When a missing Se atom (VSe) in CuAlSeS (I212121) (under the most favorable growth conditions for the defect) is calculated with r2SCAN with HSE06 band edges, the formation energy in the +2 charge state with the Fermi level at the valence band maximum is 1.20 eV, the formation energy in the +1 charge state with the Fermi level at the valence band maximum is 2.69 eV, the formation energy in the 0 charge state with the Fermi level at the valence band maximum is 2.32 eV, the formation energy in the -1 charge state with the Fermi level at the valence band maximum is 4.17 eV and the formation energy in the -2 charge state with the Fermi level at the valence band maximum is 6.70 eV. We ran r2SCAN+rVV10 on ordered Mg0.5Zn0.5Se (Pmc21) and found that its RMS atomic displacement (Se, a axis, 298 K) is 0.112 angstrom, its u_rms(Se) along b at 298 K is 0.112 angstrom and its rms displacement of Se along c at 298 K is 0.110 angstrom. When Tl3CuTe2Se6 (C2/m) is calculated with r2SCAN+rVV10, the heat of formation is -0.2 eV/atom. When a missing As atom (VAs) in chalcopyrite ZnSiAs2 is calculated with r2SCAN with HSE06 band edges, the zero-phonon transition energy for electron capture by the q = 0 defect is 1.20 eV, the dFC (electron capture, initial charge state 0) is 0.68 eV, the emission maximum assuming radiative electron capture by a center of charge 0 is 0.52 eV and the emission bandwidth at room temperature for electron capture by a center of charge 0 is 0.45 eV. We ran r2SCAN meta-GGA on PdSi3P4 (I-42m) and found that its calculated E_gap is 0.5 eV. When Sc2Si (Pnma) is calculated with r2SCAN meta-GGA, the heat of formation is -0.7 eV/atom. We ran r2SCAN+rVV10 on Na3PaPu3Te8 (R-3m) and found that its average electron effective mass is 31.00 m_e. When Cs2RbInP2 (Ibam) is calculated with r2SCAN+rVV10, the average Bader volume of Cs is 41.5 Å³, the average Bader volume of Rb is 27.0 Å³, the average Bader volume of In is 20.8 Å³ and the average Bader volume of P is 39.9 Å³. Measurements on WO3 (P21/c) find a smallest direct gap of 3.5 eV (direct optical gap, photoelectrochemical) and a band gap of 2.8 eV (approximate). When WO3 (P212121) is calculated with GW (G₀W₀@r2SCAN), the calculated minimum direct band gap is 3.31 eV, the quasiparticle weight at the valence band maximum is 0.73, the spectral weight of the quasiparticle peak at the CBM is 0.79, the calculated band gap in the presence of spin-orbit coupling is 3.23 eV and the calculated smallest same-k valence-to-conduction gap with SOC is 3.24 eV. When unstrained CeO2 (Fm-3m) is measured, the thermal conductivity is 10.8 W/(m K) (300 K). We ran r2SCAN meta-GGA on ceria (CeO2) (Fm-3m) (+2.4% axial strain in the [110] direction) and found that its lowest zone-center optical phonon frequency (negative if imaginary) is 255.5 cm⁻¹, its Tr(κL)/3 at room temperature is 12.57 W/mK and its direction-averaged lattice contribution to the thermal conductivity at room temperature with every element isotopically pure is 12.58 W/mK. We ran r2SCAN+U+rVV10 on Rb3Mg2MnCl9 (P-3m1) and found that its shortest Mg–Cl bond length is 2.49 angstrom, its shortest Mn–Cl bond length is 2.52 angstrom and its shortest Rb–Cl bond length is 3.53 angstrom. We ran r2SCAN meta-GGA on CaMgAu2Zn (I-4m2) and found that its rigidity modulus is 17.4 GPa, its elastic modulus (E) is 48.2 GPa, its Poisson ratio is 0.39, its ρ is 8.34 g cm⁻³, its bulk modulus is 67.9 GPa and its elastic anisotropy (universal index) is 2.2. We ran r2SCAN meta-GGA on MgPtGe (F-43m) and found that its K0 is 110 GPa. When Cs5AgBi2 (R-3m) is calculated with r2SCAN+rVV10, the energy above the convex hull is 0.0 meV atom⁻¹, the cohesive energy is 2.01 eV/atom, the ρ is 5.29 g cm⁻³ and the heat of formation with spin-orbit effects included is -0.485 eV/atom. When BaNiIn2 (Cmcm) is calculated with r2SCAN meta-GGA, the density of states at the Fermi level is 0.53 per eV per atom. When holes in C6H3CsN2O6 (P-1) is calculated with HSE06 + spin-orbit coupling (remark: The holes are so heavy that they may hop rather than move in bands, which the calculation assumes), the S at carrier concentration 1e+18 cm⁻³ and T = 600 K is 727 uV/K, the S at carrier concentration 1e+19 cm⁻³ and T = 600 K is 529 uV/K, the S at carrier concentration 1e+20 cm⁻³ and T = 600 K is 330 uV/K and the S at carrier concentration 1e+21 cm⁻³ and T = 600 K is 126 uV/K. We ran r2SCAN+rVV10 on C15H14O2S (P-1) and found that its shortest H–O bond length is 0.99 angstrom, its shortest C–H bond length is 1.08 angstrom, its shortest C–O bond length is 1.24 angstrom, its minimum C–C interatomic distance is 1.35 angstrom and its shortest C–S bond length is 1.71 angstrom. When orthorhombic Cd2SnO4 is calculated with DFT-LDA, the calculated direct band gap is 0.505 eV. When Sc2TiNbN4 (P2/m) is calculated with r2SCAN meta-GGA, the perceptual lightness L* is 78, the redness (a*) is 7, the CIE b* is 41 and the CIELAB chroma is 41. We ran r2SCAN meta-GGA on SrSnGeO5 (110) (C2/c) (O-terminated, with Sr beneath) and found that its outward relaxation of surface O atoms relative to the slab center is -0.46 angstrom. When PF5 (P63/mmc) is calculated with r2SCAN+rVV10, the n-type DOS effective mass is 0.68 m_e, the conduction-band effective DOS at room temperature is 1.4e+19 per cm³, the splitting between the lowest and second-lowest conduction bands is 2.01 eV, the hole effective mass is 14 m_e, the m*_DOS,h is 18 m_e and the effective valence band density of states (300 K) is 1.9e+21 per cm³. When Sm6MoO12 (R-3) (temperature: 300) is calculated with Boltzmann equation in PET-OMat, on a structure that the potential relaxed and DFT didn't, the average phonon thermal conductivity at room temperature from Boltzmann transport with an ML potential is 2.87 W/mK, the lattice contribution to the thermal conductivity at room temperature, maximum over all directions (Boltzmann transport, machine-learnt potential) is 3.08 W/mK, the κL along the lowest-κ direction at room temperature (MLIP, BTE) is 2.76 W/mK, the ratio of largest to smallest principal lattice thermal conductivity at room temperature from the phonon Boltzmann equation with a machine-learnt potential is 1.12, the average isotopically pure lattice thermal conductivity at room temperature (BTE, machine-learning potential) is 2.88 W/mK and the average fractional linewidth Γ/ω at room temperature from the phonon BTE with an ML potential is 3.22 %. When orthorhombic YNiO3 perovskite (001) (7.7-Å-thick slab) is calculated with r2SCAN meta-GGA, the surface electron affinity is 5.8 eV. When Yb3Ge8 (P-1) is calculated with r2SCAN meta-GGA, the ε1 at 633 nm is 10 and the imaginary permittivity ε″ at 633 nm is 19.